First-principles data

Task: estimate the DFT-r2SCAN result for tetragonal Ca2NiIr4P3 [P-4m2, No. 115].
Answer: E above hull 46 meV/atom, cohesive energy Ec 5.57 eV atom⁻¹, DOS(EF) 0.50 per eV per atom, Sommerfeld constant without mass enhancement 11.9 mJ/(mol K²), ρ 10.42 g/cm3 and formation energy with SOC -0.804 eV atom⁻¹

Q: What does DFT-r2SCAN give for tetragonal UIrSi3 [I4mm, No. 107]?
A: The E above hull is 0.0 meV/atom, the cohesive energy Ec is 6.01 eV atom⁻¹, the DOS(EF) is 0.36 per eV per atom, the Sommerfeld constant without mass enhancement is 4.25 mJ/(mol K²), the ρ is 9.96 g/cm3 and the formation energy with SOC is -0.680 eV atom⁻¹.
Experimentally, it has a Sommerfeld coefficient of 31 mJ/(mol K²) (below 4 K, from the specific heat, on a single crystal).

Task: estimate the r2SCAN+rVV10 result for rhombohedral BiIn4SnS8 [R3m, No. 160].
Answer: E above hull 109 meV/atom, cohesive energy Ec 3.52 eV atom⁻¹, DOS(EF) 0.17 per eV per atom, Sommerfeld constant without mass enhancement 5.5 mJ/(mol K²), ρ 4.86 g/cm3 and formation energy with SOC -0.546 eV atom⁻¹

Task: estimate the DFT-r2SCAN result for orthorhombic HfNiSi2 [Immm, No. 71].
Answer: E above hull 31 meV/atom, cohesive energy Ec 5.77 eV atom⁻¹, DOS(EF) 0.46 per eV per atom, Sommerfeld constant without mass enhancement 4.36 mJ/(mol K²), ρ 8.70 g/cm3 and formation energy with SOC -0.679 eV atom⁻¹